Calculated properties

Within r²SCAN, monoclinic Y3Cu2Pd2Ga4 (Cm) (+3% (001) biaxial strain) is found to have a density of states within about 0.4 eV of the Fermi energy of 0.559 states/eV per atom, a strain-induced change in total energy of 10.50 meV/atom and an average of the two in-plane principal stresses (tension taken as positive) of 3.115 GPa. Within HSE06, Li2CaGeO4 (I-42m) is found to have a V/N of 11 Å³/atom. In experiments on it, the volume is 10.89 Å³/atom (diffraction). monoclinic HfS3 (001) grown on cubic PbTe (100) was studied in r2SCAN+rVV10, where its separation work equals 0.33 J/m2, its minimum distance across the interface d_min equals 3.49 Å and its interface dipole Δ equals 0.01 eV. Within TASK, rhombohedral ordered PbHf0.5Zr0.5O3 (R-3) is found to have a hole effective mass (harmonic mean over directions) of 0.809 m0 and a median optical transition energy of 7.904 eV. Ti4Co7Ge6 (Im-3m) was studied in r²SCAN, where its phonon free energy Fph(50 K) equals 39 meV/atom, its phonon free energy Fph(100 K) equals 36 meV/atom, its phonon free energy Fph(200 K) equals 23 meV/atom, its phonon free energy Fph(298 K) equals -1 meV/atom, its phonon free energy Fph(600 K) equals -117 meV/atom and its phonon free energy Fph(1000 K) equals -328 meV/atom. orthorhombic MgP6N12H4 (Cmce) was studied in r²SCAN, where its rms atomic displacement of magnesium per Cartesian direction at 0 K equals 0.055 Å, its rms atomic displacement of phosphorus per Cartesian direction at 0 K equals 0.038 Å, its rms atomic displacement of nitrogen per Cartesian direction at 0 K equals 0.052 Å and its rms atomic displacement of hydrogen per Cartesian direction at 0 K equals 0.136 Å. Within r²SCAN, orthorhombic ytterbium thioaluminate (YbAl2S4) (Cccm) (T = 600 K) is found to have a lattice thermal conductivity (kL) of 1.5 W/(m K), an isotopically pure κph of 1.5 W/(m K), a κL at 100 nm grain size of 1.3 W/(m K), a phonon thermal diffusivity of 0.83 mm²/s, a volumetric heat capacity at constant volume of 1.84 MJ/(m³ K) and an anharmonic phonon line width in % of frequency (heat-capacity-weighted average) of 5.0. Zr2TiFe3 (R-3m) was studied in GGA-PBEsol, where its calculated electronic band gap equals 0.0 eV. Within r2SCAN+U and HSE06, FeSc2TiO6 (P1) (remark: signs depend on the cell's orientation) is found to have a piezoelectric stress coefficient e11 of -0.12 C/m2, a piezoelectric stress coefficient e12 of 0.15 C/m2, a piezoelectric stress coefficient e13 of -0.07 C/m2, a piezoelectric stress coefficient e14 of 0.50 C/m2, a piezoelectric stress coefficient e15 of -0.35 C/m2 and a piezoelectric stress coefficient e16 of 0.14 C/m2. cubic Pt (100) grown on tetragonal HfSiS (001) was studied in r2SCAN+rVV10, where its separation work equals 2.18 J/m2, its minimum distance across the interface d_min equals 2.22 Å and its Φ(film) − Φ(substrate) equals 1.04 eV. R-3m Ba2NF(10-14) on Pm-3m SrTiO3(100) was studied in r2SCAN+rVV10, where its separation work equals 3.00 J/m2, its minimum distance across the interface d_min equals 1.84 Å and its interface dipole Δ equals -2.67 eV. Within a learned potential, a-Si–Y–Al–O–N (29.6 at.% Si, 5.5 at.% Y, 1.8 at.% Al, 48.5 at.% O and 14.5 at.% N) is found to have a ρ of 2.916 g cm⁻³, a number density of 74.620 atoms/nm³ and a mean coordination number (CN) of cations of 4.345. monoclinic La2NiIr (P2_1/m) was studied in r²SCAN, where its imaginary part of the dielectric constant due to interband transitions at 3 eV equals 14 and its imaginary part of the dielectric constant due to interband transitions at 5 eV equals 7.8. Within HSE06, tetragonal ordered CdSn0.5Ge0.5P2 (I-4) is found to have a calculated electronic band gap of 1.4 eV. The (0001) surface of Mn4FeGe3 (P-31m) was studied in r²SCAN, where its ΔE_H* (r2SCAN) equals -0.53 eV, its ΔE_O* (r2SCAN) equals -0.48 eV and its difference in adsorption energies (H minus O) at the r²SCAN level equals -0.05 eV. Within r²SCAN, hexagonal Zr5Ti (P-62m) is found to have a ρλ along the worst axis of 30.6 ×10⁻¹⁶ Ω m². monoclinic C5H6ClN3O3 (P2_1/c) was studied in r2SCAN+rVV10, where its NN H–N separation equals 1.02 Å, its NN C–H separation equals 1.08 Å, its NN O–N separation equals 1.25 Å, its NN C–N separation equals 1.33 Å, its closest C–C contact distance equals 1.37 Å and its NN C–Cl separation equals 1.73 Å. Ba2SrAl2AsP3 (Cm) was studied in HSE06, where its V/N equals 27 Å³/atom. Within HSE06, orthorhombic Ti3Sn2O10 (Cmm2) is found to have a calculated min. direct gap of 3.46 eV, a calculated band gap with SOC of 3.46 eV, a mass density of 5.45 g cm⁻³ and an E_compound − E_competing phases of 46 meV/atom. Within GGA-PBEsol, trigonal Ba5Ta2Nb2O15 (P3m1) is found to have a hole effective mass (harmonic mean over directions) of 1.446 m0 and an excess enthalpy over a mechanical mixture of P-3m1 Ba5Ta4O15 and P-3m1 Ba5Nb4O15 of 0.140 meV/atom. trigonal MgHg2S3 (P3m1) was studied in CAM-B3LYP (remark: without LO-TO splitting), where its highest Γ-point phonon frequency equals 374 cm-1. monoclinic Hf2CuGe2 (C2/m) was studied in r²SCAN, where its V/N equals 17 Å³/atom. Within HSE06 with spin-orbit coupling where it matters, tetragonal BiGaGe7O18 (P4_2nm) (carriers: electrons) is found to have an average electron effective mass of 0.37 m0. Ni-diopside (CaNiSi2O6) was studied in r2SCAN+U, where its elastic constant C11 equals 223 GPa, its elastic constant C12 equals 88.7 GPa, its elastic constant C13 equals 71.6 GPa, its elastic constant C22 equals 188 GPa, its elastic constant C23 equals 72.3 GPa and its elastic constant C33 equals 285 GPa. A molybdenum vacancy adjacent to a tantalum substitutional on molybdenum in molybdenite (molybdenum disulphide) (P6_3/mmc) was studied in HSE06 (remark: shallow levels aren't counted), where its highest stable charge state equals 0 e. La2YScS6 (P21/c) was studied in r2SCAN+SOC, where its valence-band spin splitting equals 0.00 meV, its valence-band spin-splitting strength αv equals 0.00 eV Å, its conduction-band spin splitting Δc equals 0.00 meV and its linear spin-splitting coefficient of the conduction band equals 0.00 eV Å. Within r2SCAN+rVV10, monoclinic NiIrSb6 (C2/m) is found to have a ρλ along the worst axis of 43.3 ×10⁻¹⁶ Ω m². Within r²SCAN, Li3NbO4 (P2/c) is found to have an rms vibrational amplitude of Li in the a direction at 298 K of 0.125 Å, a r.m.s. amplitude of vibration of lithium parallel to the b axis at 298 K of 0.127 Å, an rms displacement of Li along c at 298 K of 0.125 Å, an rms vibrational amplitude of Nb in the a direction at 298 K of 0.075 Å, a r.m.s. amplitude of vibration of niobium parallel to the b axis at 298 K of 0.066 Å and an rms displacement of Nb along c at 298 K of 0.061 Å. Within r²SCAN, hexagonal CsF5 (P6_3/mmc) is found to have an energy above hull (E_hull) of 59 meV/atom, a cohesive energy of the solid of 1.86 eV/atom and a mass density of 3.21 g cm⁻³. Within r²SCAN, a neutral In-on-Pd antisite (site 3 of 5) in Pd12InSb3 (P4/mmm) (32-atom cell, from the pure elements) is found to have an energy of formation of 1.3 eV. hexagonal V2AlC (0001) grown on orthorhombic GeSe (100) was studied in r2SCAN+rVV10, where its minimum distance across the interface d_min equals 2.42 Å and its interface dipole Δ equals 1.27 eV. triclinic CaMg3Ta2N6 (P1) was studied in r²SCAN (remark: without LO-TO splitting), where its highest Γ-point phonon frequency equals 882 cm-1.